According to r²SCAN, orthorhombic ScFeSi₂ [#64] has an avg. Bader charge (Sc) of 1.50 e, an avg. Bader charge (Fe) of -0.35 e and an avg. Bader charge (Si) of -0.58 e.

At the GGA-PBEsol level, the (110) surface of RuFeIrSi [F-43m] (8.3 Å film) shows an electronic DOS in a window of about ±0.2 eV centered on the Fermi energy of 0.867 states/eV per atom, a spin polarisation near the Fermi level of 2.50 % and a largest local magnetic moment (spin contribution) of 3.079 μB.

At the r2SCAN+rVV10 level, monoclinic Rb₆AgI₅ [#12] shows a computed spin-orbit-corrected direct band-gap energy of 2.98 eV.

According to AM05, zinc-blende aluminum nitride (+3.38% [110]/[001] shear strain) has a computed energy band gap of 3.03 eV. Experiment gives unstrained AlN (zincblende, F-43m) a band gap of 5.4 eV (298 K).

At the r²SCAN level, the (110) surface of pyrite FeS2 [Pa-3] (ending in S over Fe2S2, from the bulk band edges) shows a valence band maximum below the vacuum level of 5.67 eV.

At the r2SCAN+U level, monoclinic strontium manganite [#15] shows an electron DOS effective mass of 3.8 m0, an effective density of states at the conduction band edge at room temperature of 1.9e+20 per cm³, a gap to the next-higher conduction band in the same spin channel of 0.00 eV, an effective mass of holes of 3.4 m0, an effective hole mass for density of states calculations of 4.4 m0 and an effective DOS N_v (T = 300 K) of 2.3e+20 per cm³.

According to r2SCAN+rVV10, monoclinic ordered In₀.₅Ga₀.₅P₀.₇₅As₀.₂₅ [#6] (-0.75% equibiaxial strain in (001)) has a hole conductivity effective mass (directional harmonic mean) of 0.177 m0, an energy difference ΔE with respect to the unstrained lattice of 1.328 meV/atom and a mean in-plane normal stress in the tension-positive convention of -1.210 GPa.

According to r²SCAN, monoclinic ordered CuInTe₀.₅S₁.₅ [#5] has a ΔH_f of -0.55 eV per atom.

According to r²SCAN, Sb-121 Moessbauer spectrometry of monoclinic HfZr₂Sn₄Sb₂ [#5] has a Sb isomer shift relative to InSb of -0.14 mm/s, an electric quadrupole interaction parameter eQV_zz for antimony of 6.40 mm/s, an electric field gradient V_zz at Sb of 14.6 ×10²¹ V/m² and an EFG asymmetry (Sb) of 0.99.

According to r2SCAN+rVV10, rhombohedral SiCl₃ [#148] (remark: doubtful: it includes the strain energy of another functional's geometry) has a ΔH_f of -1.36 eV per atom.

At the HSE level, Cu2MnSiS3Se [Cm] (at 7.5 GPa) shows a computed energy band gap of 2.25 eV.

At the r2SCAN shifted to the HSE06 gap level, monoclinic titanium(IV) pyrophosphate [#4] shows a refractive index at 589 nm at 31° to the c axis of 1.76, an index of refraction for b-polarized light (589 nm) of 1.81 and a real part of the refractive index at 589 nm with the electric field 16° off the a axis of 1.82.

According to r²SCAN, orthorhombic Mn₂GaB₂ [#65] has a σ_abs/V for a small spherical nanoparticle in water at λ = 400–700 nm of 15 μm²/μm³ and a σ_abs/V for a small spherical nanoparticle in water at λ = 700–1350 nm of 6.3 μm²/μm³.

At the r²SCAN level, orthorhombic silver difluoride [#71] shows a maximum magnetic moment on an individual atom of 0.53 μB, a magnetization of 0.00 T and an energy advantage of parallel spin alignment over the best alternative arrangement of -26 meV per magnetic atom. Experiment gives AgF2 (Pbca) an ordered moment of 0.7 μB (powder, for Ag, neutron diffraction).

According to r²SCAN, hexagonal sodium peroxide [#189] has a unit cell dimension a of 6.141 Å and a c-axis length of 4.424 Å. As measured, it has a = 6.208, c = 4.46 Å (diffraction).

At the r²SCAN level, trigonal Y₆Al₂SiS₁₄ [#143] (300 K) shows a median mean free path of heat-carrying phonons of 38 nm, a thermal-conductivity-weighted median phonon group velocity of 3.0 km s⁻¹ and a median relaxation time τ of the heat carriers of 12 ps.